Calculated properties

Hf2Pt9Zn [P4/mmm], Au substituting for Pt (site 2 of 4), 1 in 18 by r2SCAN → length of lattice vector a 3.985 Å, c-axis lattice parameter 11.89 Å, average nearest-neighbor distance at the 12-coordinate dopant site 2.855 Å, relative change in volume per atom 0.663 %
Rb4HCl3 [Cmmm] by r2SCAN → length of lattice vector a 9.214 Å, b-axis length 13.01 Å, c-axis lattice parameter 4.601 Å, mass per unit volume 2.704 g/cm^3, average distance from each atom to its closest neighbor 3.213 Å, average distance from Cl to its 6 nearest neighbors 3.282 Å
NiRb2F5 [P4/mmm] by r2SCAN → length of lattice vector a 5.977 Å, c-axis lattice parameter 4.033 Å
Ta3Al2C [P4132], Cd substituting for Al, 1 in 8 by r2SCAN → length of lattice vector a 7.081 Å, average nearest-neighbor distance at the 12-coordinate dopant site 2.905 Å, relative change in volume per atom 0.938 %
osmium ditelluride, (010)-oriented slab, thickness ≈ 13 Å by PBEsol → length of lattice vector a 4.058 Å, b-axis length 5.263 Å, average distance from each atom to its closest neighbor 2.584 Å, out-of-plane distance between the outermost atoms 11.44 Å
Zn2MgO3 [I-4m2], at 4 GPa by r2SCAN → length of lattice vector a 3.210 Å, c-axis lattice parameter 13.42 Å, mass per unit volume 4.876 g/cm^3, average distance from each atom to its closest neighbor 1.952 Å, minimum distance from Zn to its nearest neighbors 1.962 Å, longest Zn bond length in the first coordination shell 1.964 Å
Zn3AgKO4 [Cm] by HSE06 → length of lattice vector a 11.99 Å, b-axis length 3.334 Å, c-axis lattice parameter 8.473 Å, mass per unit volume 5.472 g/cm^3, average distance from each atom to its closest neighbor 2.058 Å, conventional unit-cell parameter β 133.1 °
InZnHf4N2 [P-6m2], aluminum at the zinc position, sublattice concentration 1/4 by r2SCAN → length of lattice vector a 3.229 Å, c-axis lattice parameter 14.30 Å, average nearest-neighbor distance at the 12-coordinate dopant site 3.067 Å, relative change in volume per atom 0.205 %
GaBNAs [P-6m2], at 0.5 GPa by HSE06+D3 → length of lattice vector a 3.264 Å, mass per unit volume 4.333 g/cm^3, average distance from each atom to its closest neighbor 1.885 Å, minimum distance from As to its nearest neighbors 1.885 Å, longest As bond length in the first coordination shell 1.885 Å, change in cell volume -2.809 %
Pb4SnS2Se3 [R-3m] by r2SCAN → length of lattice vector a 4.289 Å, c-axis lattice parameter 52.54 Å, mass per unit volume 7.432 g/cm^3, average distance from each atom to its closest neighbor 3.010 Å
iron aluminate [Fd-3m] by optB86b-vdW → length of lattice vector a 8.167 Å [expt.: a = 8.12 Å (H1_1 (spinel type), diffraction)]
Re2C [P63/mmc] by r²SCAN+D4 → length of lattice vector a 2.841 Å, c-axis lattice parameter 9.835 Å [expt.: a = 2.842, c = 9.858 Å (powder XRD)]
Hf5PbSe8 [C2/m], +1% biaxial strain in the (100) plane by r²SCAN+rVV10 → length of lattice vector a 28.11 Å, b-axis length 3.649 Å, c-axis lattice parameter 6.416 Å, mass per unit volume 8.768 g/cm^3, average distance from each atom to its closest neighbor 2.704 Å, minimum distance from Se to its nearest neighbors 2.630 Å
SnGeSe3 [R-3] by PBEsol → length of lattice vector a 6.634 Å, c-axis lattice parameter 19.24 Å, mass per unit volume 5.820 g/cm^3, average distance from each atom to its closest neighbor 2.619 Å, average distance from Ge to its 6 nearest neighbors 2.655 Å
BaGe7P12 [R-3], -2% biaxial strain in the (0001) plane by r2SCAN → length of lattice vector a 12.46 Å, c-axis lattice parameter 9.427 Å, mass per unit volume 3.996 g/cm^3, average distance from each atom to its closest neighbor 2.295 Å, minimum distance from Ge to its nearest neighbors 2.275 Å, longest Ge bond length in the first coordination shell 2.534 Å [expt.: unstrained BaGe7P12 (R-3): a = 12.631 Å (powder X-ray diffraction)]
CaSc2Pd2 [P4/mbm] by r2SCAN → length of lattice vector a 7.884 Å, c-axis lattice parameter 3.409 Å
SrAl4O7 [C2/c], +1% uniaxial strain along [010] by r2SCAN → length of lattice vector a 13.02 Å, b-axis length 9.120 Å, c-axis lattice parameter 5.538 Å, mass per unit volume 3.235 g/cm^3, average distance from each atom to its closest neighbor 1.812 Å, minimum distance from Al to its nearest neighbors 1.728 Å [expt.: SrAl4O7 (C2/c): a = 13.039, b = 9.011, c = 5.536 Å (crystal structure refinement, on the paper's own axes); SrAl4O7 (β, orthorhombic, Cmme): density 4.84 g/cm³ (single crystal, X-ray density, phase prepared at high pressure)]
zinc-blende cobalt mononitride, at 9 GPa by r2SCAN → length of lattice vector a 4.171 Å, mass per unit volume 6.677 g/cm^3, average distance from each atom to its closest neighbor 1.806 Å, minimum distance from N to its nearest neighbors 1.806 Å, longest N bond length in the first coordination shell 1.806 Å, change in cell volume -3.051 % [expt.: CoN (zinc blende, F-43m) at ambient pressure: a = 4.28 Å]